Calculated properties

SrGaSiH in P3m1 | PET-OMAD-S (machine-learned potential) | mean coefficient of linear thermal expansion at room temperature: 18.08 10⁻⁶/K | heat-capacity-weighted average of the mode Grüneisen parameters at room temperature: 1.508 | isobaric heat capacity at room temperature: 77.32 J/(mol K) | S(298.15 K): 103.80 J/(mol K)
YNi₂Ir₃ in P6/mmm, element: Y | a learned potential, harmonic, at constant volume, on a structure that the potential relaxed and DFT didn't | constant-volume heat capacity CV at 298 K (MLIP, harmonic approximation): 141.6 J/(mol K)
rutile GeO₂ in P4₂/mnm, at 8 GPa | DFT-PBEsol | frequency of the lowest Γ-point optical mode (negative values denote imaginary frequencies): 136.3 cm^-1 | mean coefficient of linear thermal expansion at room temperature: 4.069 10⁻⁶/K | linear thermal expansion coefficient perpendicular to the c axis at room temperature: 4.669 10⁻⁶/K | CTE ∥ c at room temperature: 2.868 10⁻⁶/K | heat-capacity-weighted average of the mode Grüneisen parameters at room temperature: 1.060 | isobaric heat capacity at room temperature: 50.88 J/(mol K); vs measured: GeO2 (crII, P42/mnm) at ambient pressure: heat capacity 50.166 J/(mol K) (298.15 K); GeO2 (rutile, P42/mnm) at ambient pressure: linear thermal expansion coefficient 6.1 10⁻⁶/K (in the basal plane, 298 K), Grüneisen parameter 1.166 (293 K, thermal, from Hill average bulk modulus, ultrasonic pulse); GeO2 (tetragonal, P42/mnm) at ambient pressure: linear thermal expansion coefficient 4.51 10⁻⁶/K (300 K, directional average), linear thermal expansion coefficient 1.61 10⁻⁶/K (along c, 300 K)
L12 HfIr₃ | DFT-PBEsol | frequency of the lowest Γ-point optical mode (negative values denote imaginary frequencies): 135.0 cm^-1 | mean coefficient of linear thermal expansion at room temperature: 6.454 10⁻⁶/K | heat-capacity-weighted average of the mode Grüneisen parameters at room temperature: 2.214 | isobaric heat capacity at room temperature: 99.08 J/(mol K) | S(298.15 K): 144.24 J/(mol K)
AlB2-type TaB₂ | DFT-PBEsol | mean coefficient of linear thermal expansion at room temperature: 6.025 10⁻⁶/K | heat-capacity-weighted average of the mode Grüneisen parameters at room temperature: 1.888 | isobaric heat capacity at room temperature: 50.28 J/(mol K) | S(298.15 K): 47.40 J/(mol K); vs measured: linear thermal expansion coefficient 7.9 10⁻⁶/K (mean coefficient, dilatometry), heat capacity 48.12 J/(mol K) (298.15 K), standard entropy 44.4 J/(mol K) (298 K)
Sr₂NCl in R3̄m | DFT-PBEsol | frequency of the lowest Γ-point optical mode (negative values denote imaginary frequencies): 108.2 cm^-1 | mean coefficient of linear thermal expansion at room temperature: 16.23 10⁻⁶/K | linear thermal expansion coefficient perpendicular to the c axis at room temperature: 14.61 10⁻⁶/K | CTE ∥ c at room temperature: 19.49 10⁻⁶/K | heat-capacity-weighted average of the mode Grüneisen parameters at room temperature: 1.509 | isobaric heat capacity at room temperature: 94.64 J/(mol K)
ordered Cs₀.₈K₀.₂F in R3̄m | PBEsol, quasi-harmonic to first order, at constant pressure | molar heat capacity Cp at room temperature using the PBEsol functional: 52.0 J/(mol K)
NaRh₂GaP in I4mm | PBEsol, quasi-harmonic to first order, at constant pressure | molar heat capacity Cp at room temperature using the PBEsol functional: 117.0 J/(mol K)
inverse perovskite La₃InN | PET-OMAD-S (machine-learned potential) | frequency of the lowest Γ-point optical mode (negative values denote imaginary frequencies): 51.06 cm^-1 | mean coefficient of linear thermal expansion at room temperature: 8.233 10⁻⁶/K | heat-capacity-weighted average of the mode Grüneisen parameters at room temperature: 1.082 | isobaric heat capacity at room temperature: 121.60 J/(mol K) | S(298.15 K): 238.00 J/(mol K)
ordered Ga₀.₅Al₀.₅N in R3̄m | DFT-PBEsol | S(298.15 K): 29.40 J/(mol K)
4H-Ge | DFT-PBEsol | S(298.15 K): 32.46 J/(mol K); vs measured: Ge (diamond): standard entropy 31.1 J/(mol K) (298 K, marked uncertain)
YCuSn in P6₃mc | PBEsol, harmonic | PBEsol first phonon gap edge ratio (upper/lower, 1 if gapless): 1 | ZPE (PBEsol): 25.5 meV/atom | phonon entropy at 298 K calculated with the PBEsol functional: 111.9 J/(mol K) | PBEsol harmonic phonon heat capacity CV at 298 K: 72.0 J/(mol K)
FrBaP in P4/nmm, element: Ba | r²SCAN+rVV10, harmonic | edge wavenumber ratio ν_high/ν_low for the first gap in the r2SCAN lattice vibration spectrum (1 in the absence of a gap): 1.5 | E_ZPE (r2SCAN): 17.5 meV/atom | r2SCAN vibrational entropy at 298 K: 157.5 J/(mol K) | molar heat capacity at constant volume at 298 K (harmonic, r²SCAN): 72.9 J/(mol K) | barium phonon band centre ωav (r2SCAN): 79 cm^-1
Th₃GeC in Cmcm | PBEsol, quasi-harmonic to first order, at constant pressure | molar heat capacity Cp at room temperature using the PBEsol functional: 121.0 J/(mol K)
TaC in P63/mmc | PBEsol with the coupling to phonons | Sommerfeld coefficient: 1.29 mJ/(mol K²); vs measured: TaC (Fm-3m): Sommerfeld coefficient 3.1 mJ/(mol K²) (from the normal state's heat capacity, on a pressed powder)
CaBi₂Br₂ in R3̄m | a learned potential, harmonic, on a structure that the potential relaxed and DFT didn't | ω_upper/ω_lower of the lowest phonon gap (MLIP, 1 if none): 1.2 | MLIP zero-point energy E_ZPE: 19.3 meV/atom | S_vib (298 K, MLIP): 241.0 J/(mol K)
MgRuSi in P4/nmm | a learned potential, quasi-harmonic to first order, at constant pressure, on a structure that the potential relaxed and DFT didn't | MLIP-predicted specific heat at constant pressure at room temperature: 67.2 J/(mol K)
CdZnSe2 in R3m | DFT-PBEsol | frequency of the lowest Γ-point optical mode (negative values denote imaginary frequencies): 39.98 cm^-1 | mean coefficient of linear thermal expansion at room temperature: 6.307 10⁻⁶/K | heat-capacity-weighted average of the mode Grüneisen parameters at room temperature: 0.681 | isobaric heat capacity at room temperature: 95.96 J/(mol K) | S(298.15 K): 158.84 J/(mol K)
Tm₄IrHg₃ in P4/mmm, element: Ir | PBEsol, harmonic | PBEsol first phonon gap edge ratio (upper/lower, 1 if gapless): 1 | ZPE (PBEsol): 14.2 meV/atom | phonon entropy at 298 K calculated with the PBEsol functional: 419.2 J/(mol K) | average Ir vibrational frequency (PBEsol): 51 cm^-1 | average force constant of the Ir atoms from DFT-PBEsol: 32 N/m | PBEsol rms displacement of Ir along one axis at 0 K: 0.043 Å
Ga3Sb2As in I-4m2 | PET-OMAD-S (machine-learned potential) | frequency of the lowest Γ-point optical mode (negative values denote imaginary frequencies): 53.10 cm^-1 | mean coefficient of linear thermal expansion at room temperature: 6.163 10⁻⁶/K | heat-capacity-weighted average of the mode Grüneisen parameters at room temperature: 0.660 | isobaric heat capacity at room temperature: 142.62 J/(mol K) | S(298.15 K): 223.56 J/(mol K)
KZnP in P6₃/mmc | PET-OMAD-S (machine-learned potential) | frequency of the lowest Γ-point optical mode (negative values denote imaginary frequencies): 56.83 cm^-1 | mean coefficient of linear thermal expansion at room temperature: 18.12 10⁻⁶/K | linear thermal expansion coefficient perpendicular to the c axis at room temperature: 29.74 10⁻⁶/K | CTE ∥ c at room temperature: -5.127 10⁻⁶/K | heat-capacity-weighted average of the mode Grüneisen parameters at room temperature: 1.079 | isobaric heat capacity at room temperature: 71.28 J/(mol K)
Cs₂Mg₂(SO₄)₃ in P2₁3 | r²SCAN, harmonic | edge wavenumber ratio ν_high/ν_low for the first gap in the r2SCAN lattice vibration spectrum (1 in the absence of a gap): 1.17 | E_ZPE (r2SCAN): 87.4 meV/atom | r2SCAN vibrational entropy at 298 K: 372 J/(mol K)
LaIrGe in I41md, element: Ge | a learned potential, harmonic, on a structure that the potential relaxed and DFT didn't | ω_upper/ω_lower of the lowest phonon gap (MLIP, 1 if none): 1.46 | MLIP zero-point energy E_ZPE: 22.9 meV/atom | S_vib (298 K, MLIP): 126.0 J/(mol K) | germanium phonon band centre from a machine-learned interatomic potential: 180 cm^-1 | MLIP-predicted per-axis RMS thermal displacement of Ge atoms at 298 K: 0.093 Å
La2SnSe4 in I212121 | a learned potential, harmonic, at constant volume, on a structure that the potential relaxed and DFT didn't | constant-volume heat capacity CV at 298 K (MLIP, harmonic approximation): 170.1 J/(mol K)
CsCe₂N₃ in P3̄m1 | PBEsol, harmonic | PBEsol first phonon gap edge ratio (upper/lower, 1 if gapless): 1 | ZPE (PBEsol): 40.9 meV/atom | phonon entropy at 298 K calculated with the PBEsol functional: 184.2 J/(mol K) | PBEsol harmonic phonon heat capacity CV at 298 K: 133.2 J/(mol K)
KW₂O₆ in Fm3̄m | PBEsol, quasi-harmonic to first order, at constant pressure, with the electrons' part, if any | molar heat capacity Cp at room temperature using the PBEsol functional: 172.8 J/(mol K)
K₂TlCl₃ in C2/m | a learned potential, harmonic, on a structure that the potential relaxed and DFT didn't | ω_upper/ω_lower of the lowest phonon gap (MLIP, 1 if none): 1 | MLIP zero-point energy E_ZPE: 19.5 meV/atom | S_vib (298 K, MLIP): 271.2 J/(mol K)
Heusler LiPd₂Si | DFT-PBEsol | frequency of the lowest Γ-point optical mode (negative values denote imaginary frequencies): 146.2 cm^-1 | mean coefficient of linear thermal expansion at room temperature: 13.14 10⁻⁶/K | heat-capacity-weighted average of the mode Grüneisen parameters at room temperature: 2.161 | isobaric heat capacity at room temperature: 91.08 J/(mol K) | S(298.15 K): 114.64 J/(mol K)
rock-salt ZrB in Fm3̄m | PBEsol, quasi-harmonic to first order, at constant pressure, with the electrons' part, if any | molar heat capacity Cp at room temperature using the PBEsol functional: 41.6 J/(mol K)
wurtzite ZnTe in P63mc, at 4.5 GPa | PET-OMAD-S (machine-learned potential) | frequency of the lowest Γ-point optical mode (negative values denote imaginary frequencies): 33.93 cm^-1 | mean coefficient of linear thermal expansion at room temperature: 3.524 10⁻⁶/K | linear thermal expansion coefficient perpendicular to the c axis at room temperature: 3.337 10⁻⁶/K | CTE ∥ c at room temperature: 3.897 10⁻⁶/K | heat-capacity-weighted average of the mode Grüneisen parameters at room temperature: 0.485 | isobaric heat capacity at room temperature: 47.62 J/(mol K); vs measured: ZnTe (F-43m) at ambient pressure: linear thermal expansion coefficient 8.2 10⁻⁶/K (300 K); ZnTe (cubic, F-43m) at ambient pressure: heat capacity 51 J/(mol K) (300 K); ZnTe (zincblende, F-43m) at ambient pressure: linear thermal expansion coefficient 8 10⁻⁶/K, linear thermal expansion coefficient 8.4 10⁻⁶/K (300 K), Grüneisen parameter 0.07 (low-temperature limit, from thermal expansion)
Au₂HfCl₄F₂ in Fmmm | a learned potential, harmonic, on a structure that the potential relaxed and DFT didn't | ω_upper/ω_lower of the lowest phonon gap (MLIP, 1 if none): 1.05 | MLIP zero-point energy E_ZPE: 33.9 meV/atom | S_vib (298 K, MLIP): 345.6 J/(mol K)
antifluorite Li₂S | DFT-PBEsol | frequency of the lowest Γ-point optical mode (negative values denote imaginary frequencies): 337.9 cm^-1 | mean coefficient of linear thermal expansion at room temperature: 21.91 10⁻⁶/K | heat-capacity-weighted average of the mode Grüneisen parameters at room temperature: 1.221 | isobaric heat capacity at room temperature: 63.81 J/(mol K) | S(298.15 K): 58.95 J/(mol K); vs measured: standard entropy 15 cal/(mol K) (298 K)